{"compound": "Os2 Sn1 Ta7", "space_group": "R-3m, no. 166", "method": "r2SCAN meta-GGA", "volume [Å³ per atom]": 17.2}
{"compound": "c-boron arsenide", "system": "-1.2% (110) biaxial strain", "method": "DFT (PBEsol)", "volume [Å³ per atom]": 13.4, "measured": "unstrained BAs (F-43m): volume 13.63 Å³/atom (diffraction)"}
{"compound": "diamond (carbon)", "system": "uniaxial [001] strain of -0.8%", "method": "GFN1-xTB (tight binding)", "volume [Å³ per atom]": 5.5, "measured": "unstrained C (Fd-3m): volume 5.67 Å³/atom (293 K, diffraction)"}
{"compound": "As1 Au3 Se3", "space_group": "R3c, no. 161", "method": "r²SCAN+D4", "volume [Å³ per atom]": 23.7}
{"compound": "uranyl molybdate", "space_group": "P-1, no. 2", "method": "r²SCAN+rVV10", "volume [Å³ per atom]": 14.4, "measured": "UMoO6 (P21/c): volume 16.21 Å³/atom (diffraction)"}
{"compound": "rock-salt BaS", "space_group": "Fm-3m", "system": "-0.75% biaxial strain in the (111) plane", "method": "DFT (PBEsol)", "volume [Å³ per atom]": 31.6, "measured": "unstrained BaS (Fm-3m): volume 32.58 Å³/atom (diffraction)"}
{"compound": "Cr2 Mn1 Ni1 O6", "space_group": "R3, no. 146", "method": "r²SCAN+U", "volume [Å³ per atom]": 9.6}
{"compound": "ilmenite-type magnesium metagermanate", "space_group": "R-3, no. 148", "system": "pressure: 8 GPa", "method": "PET-OMAD-S (machine-learned potential)", "volume [Å³ per atom]": 9.4, "measured": "MgGeO3 (R-3) at ambient pressure: volume 9.67 Å³/atom (diffraction)"}
{"compound": "BYNO", "space_group": "Fm-3m, no. 225", "method": "SevenNet-0+D3(BJ) (machine-learned potential)", "volume [Å³ per atom]": 15.4, "measured": "volume 14.99 Å³/atom (diffraction)"}
{"compound": "BeP2O6", "space_group": "P43212", "method": "r2SCAN meta-GGA", "volume [Å³ per atom]": 11.7, "measured": "BeP2O6 (P21/c): volume 11.51 Å³/atom (diffraction)"}
{"compound": "wurtzite beryllium telluride", "method": "revPBE+D3(BJ)", "volume [Å³ per atom]": 21.3}
{"compound": "wurtz-kesterite Li2ZnSnSe4", "method": "r²SCAN+rVV10", "volume [Å³ per atom]": 24.4, "measured": "volume 24.45 Å³/atom (296 K, diffraction)"}